First-principles data

TaVMoO6 [P-31c] | r2SCAN+U | electronic density of states N(EF) with SO coupling 0.03 per eV per atom
BaSr6Ca5 [C2/m] | r2SCAN | atomization energy per atom 1.91 eV/atom | density ρ 2.31 g/cm³
beta-SeO2 | G0W0 from r2SCAN | computed Eg^dir (G0W0, no excitonic effects) 6.43 eV
LuAuIn [P-62m] | r2SCAN | spectral reflectance R(λ) at 450 nm 48 % | spectral reflectance R(λ) at 550 nm 59 % | spectral reflectance R(λ) at 633 nm 61 % | spectral reflectance R(λ) at 650 nm 62 %
Y2CoAs [Amm2] | r2SCAN | largest sphere-integrated spin magnetisation 1.55 μB
ScTa2C3 [Immm] | r2SCAN | volume 11.4 Å^3/atom
V6O5F19 [Cm] | r2SCAN+U+rVV10 | shear modulus 25.2 GPa | Young's modulus 59.1 GPa | Poisson's ratio 0.17 | density ρ 3.48 g/cm³ | K 25.7 GPa | universal anisotropy index A^U 1.2
PdS [P42/mmc] | r2SCAN | formation enthalpy -0.46 eV/atom; vs experiment: PdS (P42/m): formation enthalpy = -75 kJ/mol
mullite-type Bi2Ga2Al2O9, (010)-oriented surface, outermost layer Bi (out of BiGa), subsurface 2 O, Ga (out of BiGa) and O, from the bulk band edges | HSE06 | VBM depth below vacuum 6.71 eV
Cu2ZnGeS2Se2 [C2] | TASK | computed band-gap energy 0.91 eV; vs experiment: Cu2ZnGeS2Se2 (alloy, I-4): band gap = 1.69 eV (film, external quantum efficiency edge)
ZrZn [Pm-3m], electrons | HSE06 + spin-orbit coupling | peak relaxation-time-normalized power factor at 300 K 20 ×10¹⁰ W/(m K² s) | peak relaxation-time-normalized power factor at 600 K 34 ×10¹⁰ W/(m K² s) | peak relaxation-time-normalized power factor at 900 K 27 ×10¹⁰ W/(m K² s)
Sc2Zr3Co2 [C2/m] | PBEsol (remark: without LO-TO splitting) | maximum zone-center phonon frequency (no LO-TO splitting) 218 cm⁻¹
La4PdCu [P4/mcc] | r2SCAN | nearest-neighbour La–Cu distance 3.15 Å | nearest-neighbour La–Pd distance 3.15 Å
Hf4N [Pm-3m] | r2SCAN | DOS at the Fermi level 0.86 per eV per atom
amorphous Hf76Ta17Zr7 oxide | r2SCAN+rVV10 (remark: a learned potential made the glass) | electronic contribution to the dielectric constant 4.47 | static dielectric constant ε0 21.2
Eu3Ag2In9 [Immm] | r2SCAN | log-log slope of magnetic moment versus volume 0.01 | K 50.1 GPa